First-principles data

We ran EAM (force field) on MoCo₃ (Pmmn, #59) (remark: doubtful: it relaxed to a cell whose proportions differ from the given one's by over 8%) and found that its volume is 12 Å³/atom. Experimentally, MoCo3 (P63/mmc) has a volume of 11.69 Å³/atom (diffraction).

When BaY₂AgAu₂In₃ (Amm2, #38) is calculated with DFT (r2SCAN), the states at the Fermi level per eV per atom of its element (Ba 5d) is 0.46, the states at the Fermi level per eV per atom of its element (Y 4d) is 0.66, the states at the Fermi level per eV per atom of its element (Ag 4d) is 0.041, the states at the Fermi level per eV per atom of its element (Au 5d) is 0.055, the states at the Fermi level per eV per atom of its element (In 5s) is 0.033 and the states at the Fermi level per eV per atom of its element (In 5p) is 0.42.